Calculations on AcTeBr in Pnma with r2SCAN+rVV10 yield an electron effective mass m* of 0.45 m_0.
With HSE06 hybrid DFT, we obtain for LiB15 in Imma, No. 74 a computed VBM–CBM gap of 0.19 eV.
With r2SCAN+U, we obtain for KNa2UF6 in R3, No. 146 a magnetization of 0.22 T.
Calculations on the (10-10) surface of PKU-5 (Al4B6O15) (ending in 2 O over B3O3 (out of B4O4), Al, B, O, 2 O (out of BO2) and O, from the bulk band edges) with r2SCAN meta-GGA yield a conduction band minimum below the vacuum level of 1.36 eV.
Calculations on fibrous red P in P-1, No. 2 (at T = 600 K) with r2SCAN+rVV10 yield a lattice thermal conductivity κL in the a direction of 2.0 W/mK, a lattice thermal conductivity along the b axis of 5.7 W/mK and a lattice thermal conductivity κl in the c direction of 1.8 W/mK.
With r2SCAN meta-GGA, we obtain for Sr in dilute solid solution in Ti7VN8 in Fm-3m, No. 225 (remark: it replaces V; with a chemical potential of -1.68 eV for the replaced atom) a dissolution energy from the elemental solute of 2.18 eV.
With r2SCAN meta-GGA, we obtain for a (001)-oriented Ti4MoN4 surface in I4/m, No. 87 an E_surf of 1.76 J/m2.
Calculations on BaZn2Sn2 in I4/mmm with r2SCAN meta-GGA yield an EFG tensor eigenvalue Vzz for Ba of 3.76 ×10²¹ V/m², an EFG asymmetry (Ba) of 0.00, an unsigned quadrupole coupling constant (QCC) of Ba of 21.5 MHz, a highest nuclear quadrupole resonance frequency of barium of 10.7 MHz, an EFG tensor eigenvalue Vzz for Zn of -2.12 ×10²¹ V/m² and an EFG asymmetry (Zn) of 0.00.
With r2SCAN+U, we obtain for monoclinic CoGeO3 a computed Eg^dir of 2.15 eV.
Calculations on HfNi7As2 in I4/mmm, No. 139 with r2SCAN meta-GGA yield a free-carrier plasma frequency of 3.32 eV, a square root of the mean-square Fermi velocity of 3.85 ×10⁵ m/s, a resistivity–mean free path product (ρλ) of 18.7 ×10⁻¹⁶ Ω m², a ħω_p,min of 2.89 eV, an ωp,max of 3.51 eV and a figure of merit ρλ along the optimal transport axis of 16.5 ×10⁻¹⁶ Ω m².
With r2SCAN with HSE06 band edges, we obtain for a Cr substitutional on Cu in Cu2In2SeS3 in C2, No. 5 a zero-phonon line for hole capture in charge state 0 of 0.92 eV, a lattice reorganization energy λ (h⁺ capture, initial q = 0) of 0.11 eV, an Eem (radiative h⁺ capture, initial charge 0) of 0.81 eV and a PL FWHM (300 K, hole capture, initial charge 0) of 0.18 eV.
With r2SCAN meta-GGA, we obtain for Ba2MnS3F2 in Pnma an E_hull of 76 meV per atom, a cohesive energy Ec of 4.66 eV/atom and a ρ of 4.24 g cm⁻³.
With r2SCAN meta-GGA, we obtain for WB in P-6m2, No. 187 a computed VBM–CBM gap of 0.00 eV. In experiments on WB (Cmcm), the band gap is 0 eV (a metal, no gap).
Calculations on SrCaMg5Ag in Pm, No. 6 with r2SCAN meta-GGA yield a D(E) averaged from about 0.4 eV below to about 0.4 eV above EF of 0.504 states/eV per atom.
With r2SCAN+rVV10, we obtain for Sr2CaAsN in P4/mmm, No. 123 an energy separation between the two highest valence bands of 0.00 eV.
Calculations on Ag2ZnSiTe4 in I-4, No. 82 with HSE06 hybrid DFT yield a computed minimum vertical band gap of 1.559 eV and a directional harmonic mean hole mass ⟨1/mh*⟩⁻¹ of 0.274 m_0.